First-principles data

## LiGe3P3 [Pmc21]
HSE06 results
theoretical minimum direct band gap: 1.85 eV
theoretical band gap in the presence of spin-orbit coupling: 1.48 eV

## bodieite (Bi2(SO4)(TeO3)2)
r2SCAN results
root-mean-square displacement of Bi along one axis at 298 K: 0.111 angstrom
root-mean-square displacement of Te along one axis at 298 K: 0.104 angstrom
root-mean-square displacement of S along one axis at 298 K: 0.111 angstrom
root-mean-square displacement of O along one axis at 298 K: 0.145 angstrom

## amorphous LaO (atomic ratio La:O = 40:60), Ru substitutional on La (RuLa), mean over sites
HSE06 results
remark: this method failed its lab check; a learned potential made the glass
E(0/-) - E_VBM: 2.97 eV
E_CBM - E(0/-): 1.81 eV

## Mg2RuGa3 [R-3m]
HSE06 results
cell volume per atom: 16.5 A^3/atom

## CsLiGeSe3 [C2/m]
r2SCAN+rVV10 results
first-neighbor distance r(Ge–Se): 2.25 angstrom
first-neighbor distance r(Li–Se): 2.57 angstrom
first-neighbor distance r(Cs–Se): 3.64 angstrom

## RhPd14Sb [Amm2]
r2SCAN results
Fermi-level DOS including spin-orbit effects: 1.24 per eV per atom

## YIrO4 [P21/c]
r2SCAN results
spin-spiral energy gain over the lowest collinear state: 0.0 meV per magnetic atom
spin-spiral turn angle between the closest neighbors that turn, measured from collinear alignment: 0.00 °
spin-spiral twist rate q: 0 ° per nm

## ZrVFe [Imma]
r2SCAN results
formation energy per atom: -0.11 eV per atom

## MoCo4Al5 [P4/mmm], +2.4% biaxial strain in the (001) plane, other dimensions held
PET-OMat-S (machine-learned potential) results
ΔE vs. the undeformed cell: 16.40 meV/atom
direction-averaged in-plane stress σip (positive for tension): 8.303 GPa

## La2CuFeO6 [P21/c]
r2SCAN+U and HSE06 results
frequency of the most intense IR-active phonon: 314 1/cm
integrated intensity of the strongest infrared absorption band: 1538 km/mol
sum of IR intensities: 10665 km/mol
highest polar longitudinal optical phonon frequency: 626 1/cm

## Ca3Ag3Zn [C2/m]
r2SCAN results
Vzz(Zn): 2.20 ×10²¹ V/m²
asymmetry parameter of the electric field gradient at Zn: 0.09
modulus of the zinc nuclear quadrupole coupling e²Qq/h: 6.48 MHz
position of the highest-frequency peak in the zinc NQR spectrum: 1.94 MHz

## demicheleite-(Cl) (BiSCl) [Pnma]
r2SCAN+rVV10 results
mean phonon frequency ⟨ω⟩ for Bi atoms: 78 1/cm
mean phonon frequency ⟨ω⟩ for S atoms: 247 1/cm
mean phonon frequency ⟨ω⟩ for Cl atoms: 134 1/cm

## CuZnGa3 [C2/m]
r2SCAN results
abs. cross section per particle volume (small sphere in water, 400–700 nm): 6.6 μm²/μm³
abs. cross section per particle volume (small sphere in water, 700–1350 nm): 1.8 μm²/μm³

## RhPdCuAl [F-43m]
r2SCAN results
Fermi-level density of states: 0.20 per eV per atom

## BaGaSnH [P3m1], Ga vacancy (VGa)
r2SCAN with HSE06 band edges results
remark: further charges may be stable
unpaired-spin count for q = 0: 1
unpaired-spin count for q = -1: 2
unpaired-spin count for q = -2: 1
unpaired-spin count for q = -3: 0.00

## MnCoBi3 [Cmmm], +5.4% shear strain between [001] and [010]
AM05 results
magnetic moment per atom: 0.77 μB/atom

## ZrP2O6F2 [P-3m1], +3% biaxial strain in the (0001) plane, other dimensions held
B3LYP results
theoretical Eg (direct): 5.909 eV

## Sc5Ga2Si [Fmmm], neutral Ga on the Sc site (GaSc) (14-fold site), 32-atom cell
MS0 results
density of states within about 0.4 eV of the Fermi energy: 0.855 states/eV per atom

## GdFe4B [P6/mmm], (10-11) surface, ending in half a plane of Gd over Fe
r2SCAN results
surface energy: 2.17 J/m2

## CuBS2 [I-42d], Se substitutional on B (SeB), 1 in 10
r2SCAN results
theoretical max. energy gap near EF: 0.735 eV
theoretical E_gap (HOMO-LUMO): 0.195 eV
experiment: undoped CuBS2 (I-42d): band gap = 3.61 eV (powder, UV-Vis diffuse reflectance)

## IrPt4Ni3 [I4/mmm]
MACE-MPA-0 (machine-learned potential) results
remark: without LO-TO splitting
highest Γ-point phonon frequency: 222 1/cm

## Ag3SbF12 [P-1]
r2SCAN results
mean phonon frequency ⟨ω⟩ for Ag atoms: 162 1/cm
mean phonon frequency ⟨ω⟩ for Sb atoms: 240 1/cm
mean phonon frequency ⟨ω⟩ for F atoms: 283 1/cm

## amorphous As–Se (13 at.% As and 87 at.% Se)
r2SCAN+rVV10 results
remark: a learned potential made the glass; its conductivities tend to be high
Cahill–Pohl κ_min at room temperature: 0.24 W/(m K)
κ_min (Cahill-Pohl, high-T limit): 0.24 W/(m K)
longitudinal speed of sound: 2.04 km/s
shear wave speed: 1.08 km/s

## SrAg2F8 [I422]
r2SCAN results
Froehlich coupling parameter of the electron polaron: 8.03
Fröhlich polaron coupling constant for holes: 7.03
averaged LO-phonon energy ELO: 34 meV

## film of hexagonal Ti(0001) on NaCl-type TbAs(100)
r2SCAN+rVV10 results
work of separation: 2.45 J/m2
shortest nearest-neighbour distance across the interface: 2.49 angstrom
work function difference (Ti minus TbAs): 0.712 eV

## SrPd3In2 [P6/mmm]
r2SCAN results
formation energy per atom: -0.70 eV per atom

## Mg2MoO4(SeO3) [P21], at 600 K
r2SCAN results
lattice component of thermal conductivity (κl): 1.3 W/(m K)
κL (isotopically pure): 1.3 W/(m K)
κL at 100 nm grain size: 1.2 W/(m K)
lattice contribution to the thermal diffusivity: 0.48 mm²/s
constant-volume volumetric heat capacity ρc_v: 2.72 MJ/(m³ K)
Cv-weighted anharmonic phonon linewidth as % of frequency: 7.4

## GeSeS [P21/c], (100) face
HSE06, as a correction to r2SCAN+rVV10 results
surface ionization energy (HSE06): 6.40 eV
depth of the HSE06 conduction band edge below the vacuum level at the most stable surface: 3.89 eV

## YRhBi2 [P4/nmm]
r2SCAN+rVV10 results
Y 4d projected DOS at the Fermi level (states/eV per Y atom): 0.46
Rh 4d projected DOS at the Fermi level (states/eV per Rh atom): 0.76
Bi 6s projected DOS at the Fermi level (states/eV per Bi atom): 0.026
Bi 6p projected DOS at the Fermi level (states/eV per Bi atom): 0.33

## red bronze KMo3O9
r2SCAN+U results
formation energy per atom: -2.00 eV per atom

## RbCeCuSe3 [Cmcm]
r2SCAN+rVV10 results
bulk elastic modulus: 32 GPa

## K3CuGe4 [Pmmn]
r2SCAN shifted to the HSE06 gap results
n (E ∥ a, λ = 589 nm): 3.61
n (E ∥ b, λ = 589 nm): 3.20
refractive index along the c axis at 589 nm: 4.47